Calculated properties

Compound & Symmetry & System & Functional & Remark & Result & experiment \\
\hline
Al2MgPdSc4 & #166 & - & r²SCAN & - & real part of the dielectric function at 633 nm -2.2; ε_2 at 633 nm 19 & - \\
BaZrS3 & C2/m & - & GGA-PBEsol & - & VRH shear modulus G 18.13 GPa; isotropic Young's modulus in the Voigt–Reuss–Hill (VRH) scheme 47.74 GPa; Poisson's ratio (Voigt–Reuss–Hill average) 0.317; polycrystalline longitudinal sound velocity 3.933 km s⁻¹; polycrystalline transverse sound velocity 2.036 km s⁻¹; elastic-constant Debye temperature T_D 233.1 K & BaZrS3 (Pnma): Young's modulus = 84.2 GPa (single crystal, nanoindentation) \\
LaCuSi & P63/mmc & - & r²SCAN & - & lowest formation energy of an A_B + B_A antisite defect pair 0.79 eV & - \\
BiSc6Se5 & #12 & - & Meep, on r2SCAN & - & wire grid polarizer contrast ratio at 365 nm 16.9 dB; WGP transmittance at 365 nm 66 % & - \\
Nb2TaW8 & #12 & - & r²SCAN & - & bulk modulus B_0 280 GPa & - \\
Al4CoSr & #51 & - & r²SCAN & - & real part of the dielectric function at 633 nm 4.9; ε_2 at 633 nm 25 & - \\
alpha-bismuth tetratitanate & - & - & r²SCAN & - & Bi 6s orbital occupancy per atom 1.7; Bi 6s-band center vs. VBM (occupied states) -8.13 eV; Bi 6p orbital occupancy per atom 1.3; Bi 6p-band center vs. VBM (occupied states) -3.38 eV; Ti 3d orbital occupancy per atom 1.9; Ti 3d-band center vs. VBM (occupied states) -3.42 eV & - \\
K2PbCu(NO2)6 (potassium lead copper hexanitrite) & #69 & - & r²SCAN & without LO-TO splitting & highest phonon wavenumber at q = 0 (without LO–TO splitting) 1390 1/cm & - \\
Mg2MnIBr5 & Cm & spins alternating (010) planes & PBEsol0 & - & net magnetic moment μ 0.0 μB/atom & - \\
tetragonal TiAlN2 (110) [rock salt (100)] on an α-V3S (110) substrate & - & - & r2SCAN+rVV10 & - & interfacial work of separation 2.09 J m⁻²; shortest nearest-neighbour distance across the interface 1.99 Å; contact potential difference -0.996 eV & - \\
ordered Ba0.25Sr0.25Ca0.5O & #65 & - & TPSS & - & volume 17 Å3/atom & - \\
YCuAgAl & F-43m & - & r²SCAN & - & average atomic basin volume of yttrium from Bader analysis 14.6 Å3; average atomic basin volume of copper from Bader analysis 19.1 Å3; average atomic basin volume of silver from Bader analysis 22.9 Å3; average atomic basin volume of aluminum from Bader analysis 16.2 Å3 & - \\
PdAg2Au & P4/mmm & - & r²SCAN & - & electronic DOS at the Fermi energy 0.28 per eV per atom & - \\
Ca2In3 & #43 & indium-site zinc (site 1 of 2), 1 in every 18 substituted & PET-MAD-S 1.6 (machine-learned potential) & - & substitutional energy 0.5 eV & - \\
AlInSe3 & #8 & bands: hse06, direction: fastest, kelvin: 300, field: 100, length: 50, height: 0.8 & ensemble Monte Carlo (on r2SCAN's valleys corrected by HSE06, with an input set by hand) & with an input chosen by hand & electron peak velocity v_peak 1.54 10⁷ cm/s; field strength at which the electron drift velocity rises to 90% of its maximum 38 kV/cm; electric field at peak electron drift velocity 51 kV/cm; electron velocity roll-off from the peak field E_p to 2E_p 30 %; drift velocity of electrons in an electric field of 100 kV/cm 1.09 10⁷ cm/s; average energy per electron in an electric field of 100 kV/cm 0.621 eV & - \\
CaNiSi3 & #65 & - & r²SCAN & - & volume 17 Å3/atom & - \\
AlVO4 (aluminium orthovanadate) & #216 & (001)-plane biaxial strain: +2% & GGA-PBEsol & - & lowest Γ-point phonon frequency excluding acoustic modes (imaginary reported as negative) 48.50 1/cm & - \\
Ag5IO6 (pentasilver orthoperiodate) & #167 & at the r²SCAN equilibrium geometry & an optimally tuned hybrid with spin-orbit coupling & - & calculated energy band gap 2.0 eV & band gap = 1.4 eV (optical) \\
ScSe7Y4 & #8 & neutral scandium antisite on the yttrium site (site 2 of 4), relative to the pure elements, supercell of 36 atoms & HSE & doubtful: it includes the strain energy of another functional's geometry & defect formation energy 0.6 eV & - \\
C3I3N3 & #167 & 1.5 GPa & rVV10 & - & volume 20 Å3/atom & - \\
AuCa2CuP2 & #187 & (10-10)-plane biaxial strain: +1% & GGA-PBEsol & - & average DOS within approximately ±0.2 eV of the Fermi level 0.234 states/eV per atom; strain energy per atom 1.727 meV per atom; mean biaxial stress (tension positive) 1.336 GPa & - \\
Ir (111)/Ni2B (101) stack & - & - & r2SCAN+rVV10 & - & interfacial work of separation 4.82 J m⁻²; min(W_sep, 2γ_metal) 4.82 J m⁻²; contact angle θ 49 degrees; vertical distance across the interface 1.65 Å & - \\
KLiWO4·H2O & #61 & neutral lithium monovacancy, Li-rich chemical potentials & r²SCAN & - & defect formation energy without geometry optimisation 6.40 eV; change in net magnetic moment 1 μB & - \\
Ba2MnS6Ta & #225 & - & r²SCAN & - & max. atomic-sphere spin moment m_s 3.82 μB & - \\
chalcopyrite MgSiAs2 & I-42d & - & r²SCAN & - & calculated smallest valence-to-conduction band separation at the same k-point 1.52 eV & band gap = 1.83 eV \\
AsBa2Rh & #11 & - & r2SCAN+rVV10 & - & shear modulus μ 10.5 GPa; Young's modulus E 29.1 GPa; Poisson ratio (ν) 0.39; calculated density 6.35 g/cm3; B 42.7 GPa; universal anisotropy factor A_U 4.0 & - \\
ZnTiO3 (zinc metatitanate) & #167 & CB electrons & r2SCAN + spin-orbit coupling & - & thermoelectric power (TEP) at 900 K with doping of 1e+18 per cubic centimetre -827 μV K⁻¹; thermoelectric power (TEP) at 900 K with doping of 1e+19 per cubic centimetre -628 μV K⁻¹; thermoelectric power (TEP) at 900 K with doping of 1e+20 per cubic centimetre -430 μV K⁻¹; thermoelectric power (TEP) at 900 K with doping of 1e+21 per cubic centimetre -233 μV K⁻¹ & - \\
Ba7Ga4Sb9 & #59 & - & r2SCAN+rVV10 & - & shear modulus μ 16.5 GPa; Young's modulus E 42.8 GPa; Poisson ratio (ν) 0.29; calculated density 5.54 g/cm3; B 33.5 GPa; universal anisotropy factor A_U 1.2 & density = 5.54 g/cm³ (orthorhombic, experimental, not from X-ray cell) \\
Cl2H8N4Zn & #12 & - & r2SCAN+rVV10 & without LO-TO splitting & highest phonon wavenumber at q = 0 (without LO–TO splitting) 3449 1/cm & - \\
Cl6CsHgSc & #149 & - & r2SCAN+rVV10 & - & absolute value of the nuclear quadrupole coupling constant of scandium 2.21 MHz; max. NQR freq. (Sc) 0.473 MHz; electric field gradient V_zz at Cl -6.84 ×10²¹ V/m²; η of the EFG at Cl 0.67; absolute value of the nuclear quadrupole coupling constant of chlorine 13.5 MHz; max. NQR freq. (Cl) 7.25 MHz & - \\
baddeleyite (zirconium(IV) oxide) & - & pair made of zirconium-site silicon and interstitial oxygen & HSE & - & pair binding energy (energy released on pairing) for E_F at midgap 0.80 eV; pair binding energy (energy released on pairing) for neutral defects 0.63 eV & - \\
AgCuSe3 & #15 & - & r²SCAN & - & average atomic basin volume of silver from Bader analysis 20.9 Å3; average atomic basin volume of copper from Bader analysis 14.4 Å3; average atomic basin volume of selenium from Bader analysis 26.0 Å3 & - \\